According to r²SCAN+rVV10, Y8AsTe3S3 (R-3m) has a real part of the dielectric function at 633 nm of 0.18 and an imaginary part of the relative permittivity at 633 nm of 11.
According to DFT-LDA, the (11-20) surface of Hf3ZrCN2 (R3m) (6.4 Å film) (remark: doubtful: it includes the strain energy of another functional's geometry) has a surface energy σ of 3.01 J/m².
According to r²SCAN+rVV10, wurtzite CdTe (#186) (remark: without LO-TO splitting) has an ω_max(Γ) of 147 cm-1. Experimentally, CdTe (F-43m) has a highest zone-centre phonon of 141 cm⁻¹ (Raman scattering).
According to r²SCAN, hexagonal ZrTiGe (#189) has a crystal density of 6.273 g/cm^3, a mean nearest-neighbor separation of 2.744 Å, a unit-cell edge length a of 7.309 Å, a c-axis lattice parameter of 3.634 Å, a mean separation ⟨d⟩ between zirconium and its 11 closest neighbors of 2.984 Å and a mean separation ⟨d⟩ between titanium and its 11 closest neighbors of 3.014 Å.
According to r²SCAN+rVV10, orthorhombic SiSe (#36) has a distance to the convex hull of 47 meV/atom, an energy of cohesion of 4.09 eV/atom and a crystal density of 3.64 g/cm^3.
According to r²SCAN, the (20-21) face of hexagonal CaB2O4 (#173) has a surface energy σ of 1.15 J/m².
At the GGA-PBEsol level, orthorhombic RhNiPt2Al4 (#44) (on the lattice of RhNiCu2Al4) shows an average DOS within approximately ±0.4 eV of the Fermi level of 0.406 states/eV per atom.
At the r²SCAN with HSE06 band edges level, a native Ga interstitial in orthorhombic Ga2S3 (#44) (in the growth that favours it most) shows a defect formation energy ΔHD,q (q = +3, EF = EV) of -1.06 eV, a defect formation energy ΔHD,q (q = +2, EF = EV) of 0.16 eV, a defect formation energy ΔHD,q (q = +1, EF = EV) of 1.09 eV, a defect formation energy ΔHD,q (q = 0, EF = EV) of 3.28 eV, a defect formation energy ΔHD,q (q = -1, EF = EV) of 4.99 eV and a defect formation energy ΔHD,q (q = -2, EF = EV) of 8.03 eV.
At the r²SCAN level, triclinic Y2Zr2O7 (#1) shows an atomic volume of 13.1 Å3/atom.
According to r²SCAN, monoclinic Ni2Au2Zn3 (#12) has an imaginary part of the dielectric constant due to interband transitions at 3 eV of 13 and an imaginary part of the dielectric constant due to interband transitions at 5 eV of 6.9.
According to r²SCAN+U+rVV10 shifted to the HSE06 gap, BiCrCl6 (C2) has a threshold energy for direct absorption of 1 per micrometer of 4.06 eV, a theoretical excess of the optical onset over the energy gap of 0.60 eV, a threshold energy for direct absorption of 10 per micrometer of 4.29 eV, an α_direct at λ = 589 nm of 0.00 per μm and a photovoltaic efficiency limit of a 0.5 μm film from direct optical transitions of 0.4 %.
At the TM level, La2PdPtGe2N2 (P-4m2) (+1.6% uniaxial strain along [110], other dimensions held) shows an average DOS within approximately ±0.2 eV of the Fermi level of 0.411 states/eV per atom.
At the r²SCAN level, La15Ge9O (P63mc) shows an oxygen electric field gradient (Vzz) of -0.07 ×10²¹ V/m², an EFG asymmetry parameter η at the O site of 0.00, a magnitude of e²qQ/h at the O site of 0.044 MHz and a position of the highest-frequency peak in the oxygen NQR spectrum of 0.013 MHz.
According to r²SCAN+rVV10, the (310) face of monoclinic Tl8S3Cl2 (#12) (remark: perhaps lowered by a distortion) has a surface energy σ of 0.30 J/m².
At the HSE06 + SOC level, electrons in the conduction band of monoclinic Pb3GeO5 (#4) shows a thermopower at 600 K for a doping level of 1e+18 cm⁻³ of -572 μV/K, a thermopower at 600 K for a doping level of 1e+19 cm⁻³ of -375 μV/K, a thermopower at 600 K for a doping level of 1e+20 cm⁻³ of -187 μV/K and a thermopower at 600 K for a doping level of 1e+21 cm⁻³ of -63 μV/K.
At the r²SCAN level, orthorhombic SnWS4 (#51) (remark: doubtful: the cells may differ in a second way, such as a distortion that only some of them made, so their differences needn't come from the stated change) shows an average DOS within approximately ±0.4 eV of the Fermi level of 0.308 states/eV per atom.
According to HSE, tetragonal Sr4Rh3O10 (#139) has a theoretical energy gap of 0.00 eV.
At the r²SCAN level, cubic AlCr2S4 (#227) shows an atomic volume of 18.1 Å3/atom.
At the r²SCAN level, tetragonal V2Ru3In (#123) shows a net spin moment of 0.12 μ_B/atom.
At the HSE level, Ti on the Nb site in double perovskite Sr2DyNbO6 (remark: further charges may be stable; 4f levels left out) shows a transition level (+1/-1) above Ev of 1.21 eV and a transition level (+1/-1) below Ec of 3.66 eV.
At the GGA-PBEsol level, orthorhombic HfRhPdCu (#47) shows a ρ(300 K) of 16.6 μΩ·cm.
According to HSE06 + SOC, the InAsP (P content 50%)/InAsP (P content 12.5%) heterojunction on InAs0.875P0.125(001) has a conduction band discontinuity ΔEc (positive if higher in the second layer) of -0.172 eV, a valence band discontinuity ΔEv (positive if higher in the first layer) of -0.106 eV, a theoretical band gap of the first layer of 0.697 eV and a theoretical band gap of the second layer of 0.418 eV.
According to r²SCAN+rVV10, a neutral Al vacancy in Al4Sb3As (P-43m) has a change in total supercell magnetisation on introducing a vacancy of 0.00 Bohr magnetons.
According to HSE06 + SOC, chalcopyrite AgGaSe2 (#122) has an a-axis electrical conductivity per relaxation time σ/τ of the undoped material at 900 K of 0.00095 ×10¹⁸ per Ω m s and a σc/τ (undoped, 900 K) of 0.0010 ×10¹⁸ per Ω m s.